DFT (PBEsol) gives ZrTa₂C₃ [P3̄m1] an atomic volume of 11.5 A^3/atom. DFT (r2SCAN) gives HfZrO₄ [I4₁md] (remark: signs depend on the cell's orientation) a Pockels tensor component r13 (electronic part) of 0.00 pm/V, a Pockels tensor component r51 (electronic part) of 0.00 pm/V and a Pockels tensor component r33 (electronic part) of -0.01 pm/V. DFT (r2SCAN) gives Sr(BrO3)2·H2O [C2/c] a main component Vzz of the EFG tensor at Sr of 6.10 ×10²¹ V/m², an asymmetry parameter η of the Sr EFG tensor of 0.43, an absolute value of the nuclear quadrupole coupling constant of strontium of 45.0 MHz, a highest ν_NQR(Sr) of 7.38 MHz, a main component Vzz of the EFG tensor at H of 3.83 ×10²¹ V/m² and an asymmetry parameter η of the H EFG tensor of 0.12. r2SCAN+rVV10 predicts that I4/mcm W₅Si₃(110) on top of Pmn2₁ Ag₃AsS₄(010) (remark: this method failed a lab check: work of separation) has a work of separation per unit area of 2.81 J m⁻². DFT (r2SCAN) gives BaLaMnN₄ [P2₁/m] a DOS effective mass md* of the conduction band of 2.6 m_0, a 300 K effective density of conduction-band states NC of 1.1e+20 cm^-3, an energy distance from the lowest conduction band to the next of 0.44 eV, an effective mass (holes) of 2.8 m_0, a density-of-states mass md* for holes of 9.3 m_0 and a hole effective density of states (Nv) at 300 K of 7.1e+20 cm^-3. r2SCAN+U shifted to the HSE06 gap gives Na₄CoPd₃O₈ [C2/m] a calculated absorption threshold measured from the band-gap energy of 0.17 eV, a direct absorption edge (α = 10 μm⁻¹) of 2.05 eV and an ideal PCE at 0.5 μm absorber thickness (direct transitions only) of 25.1 %. r2SCAN+U gives tetragonal PbVO₃ an atomic volume of 13.7 A^3/atom. Experiment gives it a volume of 13.53 Å³/atom (300 K, diffraction). DFT (r2SCAN) predicts that Fe2Si [P4/mmm] has a dNN(Fe–Si) of 2.37 Å and a first-neighbor distance r(Fe–Fe) of 2.44 Å. DFT (r2SCAN) gives KAl(CO₃)₂ [R3̄] an average on-site harmonic force constant for potassium of 50 N/m, an average on-site harmonic force constant for aluminum of 302 N/m, an average on-site harmonic force constant for carbon of 926 N/m and an average on-site harmonic force constant for oxygen of 431 N/m. r2SCAN+rVV10 predicts that RhSbSe4 [C2/m] has an rms vibrational amplitude of rhodium along a single axis at T = 298 K of 0.074 Å, an rms vibrational amplitude of antimony along a single axis at T = 298 K of 0.087 Å and an rms vibrational amplitude of selenium along a single axis at T = 298 K of 0.088 Å. r2SCAN+rVV10 predicts that C₁₃H₁₁ClN₂OPt [P1̄] has a hole mass 7° off the bc-plane normal of 6.3 m_0, a hole effective mass mh* at 3° from [001] of 7.3 m_0 and an effective mass of holes at 3° to the ac-plane normal of 24 m_0. hybrid DFT (HSE06) gives Y₂ZrS₅ [Cmcm] a calculated band gap of 2.56 eV. r2SCAN with HSE06 band edges gives Li(Mg) in Mg₄TiN₄ [P1̄] (2i site, fractional coordinates 0.24, 0.98, 0.09, growth regime where this defect forms most readily) (remark: further charges may be stable) a defect formation energy E^f for a mid-gap Fermi level of 1.04 eV. PET-OMAD-S (machine-learned potential) predicts that Pb₂MgSnTe₄ [R3m] has an atomic volume of 30.9 A^3/atom. DFT (r2SCAN) predicts that the (101̄) surface plane of Zr₂CoP [P2₁/m] (terminated by 2 Zr over CoP) has a surface formation energy of 1.56 J m⁻². HSE06 + SOC predicts that Hg₄Te₂SeS [I4̄2m] has an intrinsic Seebeck coefficient at 300 K of -44 μV/K, an intrinsic Seebeck coefficient at 600 K of -54 μV/K and an intrinsic Seebeck coefficient at 900 K of -51 μV/K.